Computed values

Task: estimate the PET-OMAD-S+D3(BJ) (machine-learned potential) result for CdPSeS2 (C2/m, #12) (remark: without LO-TO splitting).
Answer: highest phonon wavenumber at q = 0 (without LO–TO splitting) 552 cm-1

Task: estimate the r2SCAN meta-GGA result for TiMoN2 (P4/mmm, #123) (remark: has imaginary modes; without LO-TO splitting).
Answer: highest phonon wavenumber at q = 0 (without LO–TO splitting) 522 cm-1

Q: What does r2SCAN+rVV10 give for RbK2Br3 (P-3m1, #164) (remark: without LO-TO splitting)?
A: The highest phonon wavenumber at q = 0 (without LO–TO splitting) is 153 cm-1.

Q: What does PET-OMat-S (machine-learned potential) give for PdAuCu2In8 (I4/mmm, #139) (remark: without LO-TO splitting)?
A: The highest phonon wavenumber at q = 0 (without LO–TO splitting) is 160 cm-1.

Task: estimate the DFT (PBEsol) result for gallium monoxide (Immm, #71) (remark: without LO-TO splitting).
Answer: highest phonon wavenumber at q = 0 (without LO–TO splitting) 561 cm-1

Task: estimate the r2SCAN meta-GGA result for BaGeIrO6 (P312, #149) (remark: without LO-TO splitting).
Answer: highest phonon wavenumber at q = 0 (without LO–TO splitting) 730 cm-1

Task: estimate the DFT (PBEsol) result for LaNaO2 (R-3m, #166) (on the lattice of LaCuO2) (remark: without LO-TO splitting).
Answer: highest phonon wavenumber at q = 0 (without LO–TO splitting) 713 cm-1

Q: What does PET-OMat-S (machine-learned potential) give for YSc2AlN4 (R-3m, #166) (-1.6% biaxial strain in the (10-10) plane) (remark: without LO-TO splitting)?
A: The highest phonon wavenumber at q = 0 (without LO–TO splitting) is 662 cm-1.

In the lab, Mg2Si (Fm-3m) shows a highest zone-centre phonon of 267 cm⁻¹ (at 300 K).
Task: estimate the vdW-DF3-opt2 result for antifluorite magnesium silicide (remark: without LO-TO splitting).
Answer: highest phonon wavenumber at q = 0 (without LO–TO splitting) 276 cm-1

Q: What does DFT (PBEsol) give for TiVInC (P6_3mc, #186) (remark: without LO-TO splitting)?
A: The highest phonon wavenumber at q = 0 (without LO–TO splitting) is 679 cm-1.

Q: What does r2SCAN meta-GGA give for TcP3 (Pnma, #62) (remark: without LO-TO splitting)?
A: The highest phonon wavenumber at q = 0 (without LO–TO splitting) is 548 cm-1.

Task: estimate the r2SCAN+U result for SnV3O8 (Cm) (remark: without LO-TO splitting).
Answer: highest phonon wavenumber at q = 0 (without LO–TO splitting) 907 cm-1

Task: estimate the DFT (PBEsol) result for MgLu3O (Pm-3m, #221) (+3% biaxial strain in the (111) plane) (remark: without LO-TO splitting).
Answer: highest phonon wavenumber at q = 0 (without LO–TO splitting) 339 cm-1

Task: estimate the HSE06 hybrid DFT result for Ni2AuAg (Fm-3m) (remark: doubtful: the run may have ended in a false, metastable or unconverged electronic or spin state; without LO-TO splitting).
Answer: highest phonon wavenumber at q = 0 (without LO–TO splitting) 232 cm-1

Task: estimate the r2SCAN meta-GGA result for scandium oxyorthosilicate (I4_1/amd, #141) (remark: without LO-TO splitting).
Answer: highest phonon wavenumber at q = 0 (without LO–TO splitting) 966 cm-1

Q: What does r2SCAN+rVV10 give for SrYCuTe3 (Cmcm, #63) (remark: without LO-TO splitting)?
A: The highest phonon wavenumber at q = 0 (without LO–TO splitting) is 181 cm-1.